{"formula": "ZrVMn4", "sg": "F-43m", "xc": "GGA-PBEsol", "lattice constant a [Å]": 6.722}
{"formula": "HfSn2S4Se2", "sg": "P-3m1", "xc": "r²SCAN+rVV10", "lattice constant a [Å]": 3.704, "lattice constant c [Å]": 18.13, "density [g/cm³]": 5.413, "mean distance to the nearest neighbour [Å]": 2.598}
{"formula": "GaIn3Se4", "sg": "R3m", "case": "-0.8% uniaxial strain along [11-20]", "xc": "r²SCAN+D3(BJ)", "lattice constant a [Å]": 3.950, "lattice constant c [Å]": 50.26, "density [g/cm³]": 5.383, "mean distance to the nearest neighbour [Å]": 2.595, "shortest distance from Ga to its first shell of neighbours [Å]": 2.514, "longest distance from Ga to its first shell of neighbours [Å]": 2.615}
{"formula": "CaC2-type potassium superoxide", "experiment": "a = 5.704 Å (low-temperature, CaC2 type, larger face-centred tetragonal cell)", "xc": "GGA-PBEsol", "lattice constant a [Å]": 3.856, "lattice constant c [Å]": 6.594}
{"formula": "bismuth tantalate", "sg": "P-1", "case": "Ta-site Ce (CeTa) (site 1 of 2), 1 in 4", "xc": "GGA-PBEsol", "lattice constant a [Å]": 5.505, "lattice constant b [Å]": 7.850, "lattice constant c [Å]": 7.809, "mean distance from the doped site to its 6 nearest neighbours [Å]": 2.218, "change in volume per atom [%]": 3.208}
{"formula": "CuO3Y", "sg": "Pnma", "xc": "r²SCAN", "lattice constant a [Å]": 6.219, "lattice constant b [Å]": 6.959, "lattice constant c [Å]": 5.199}
{"formula": "Mg2TaN3", "sg": "C2/m", "xc": "r²SCAN", "lattice constant a [Å]": 5.350, "lattice constant b [Å]": 9.251, "lattice constant c [Å]": 5.351, "density [g/cm³]": 7.232, "mean distance to the nearest neighbour [Å]": 2.127, "β of the conventional cell [°]": 109.6}
{"formula": "PoZr", "sg": "P63/mmc", "experiment": "a = 4.031, c = 6.907 Å", "xc": "r²SCAN", "lattice constant a [Å]": 3.834, "lattice constant c [Å]": 8.216, "density [g/cm³]": 9.531, "mean distance to the nearest neighbour [Å]": 3.020, "shortest distance from Zr to its first shell of neighbours [Å]": 3.020, "longest distance from Zr to its first shell of neighbours [Å]": 3.020}
{"formula": "BiCaF6", "sg": "C2/m", "xc": "r²SCAN+D3(BJ)", "lattice constant a [Å]": 5.599, "lattice constant c [Å]": 5.570, "density [g/cm³]": 4.821, "mean distance to the nearest neighbour [Å]": 2.149, "β of the conventional cell [°]": 100.7}
{"formula": "Ga2NSb", "sg": "Pmc21", "xc": "r²SCAN", "lattice constant a [Å]": 3.694, "lattice constant b [Å]": 6.617, "lattice constant c [Å]": 6.127, "density [g/cm³]": 6.103, "mean distance to the nearest neighbour [Å]": 2.162, "shortest distance from Sb to its first shell of neighbours [Å]": 2.602}
{"formula": "CaGa4O7", "sg": "C2/c", "case": "Ga-site Ru (RuGa) (site 2 of 2), 1 in 16", "xc": "HSE06", "lattice constant a [Å]": 13.16, "lattice constant b [Å]": 9.127, "lattice constant c [Å]": 5.661, "mean distance from the doped site to its 4 nearest neighbours [Å]": 1.950, "change in volume per atom [%]": 0.791}
{"formula": "Ta7Ti", "sg": "P4/mmm", "xc": "r²SCAN", "lattice constant a [Å]": 4.672, "lattice constant c [Å]": 6.564, "density [g/cm³]": 15.24, "mean distance to the nearest neighbour [Å]": 2.853}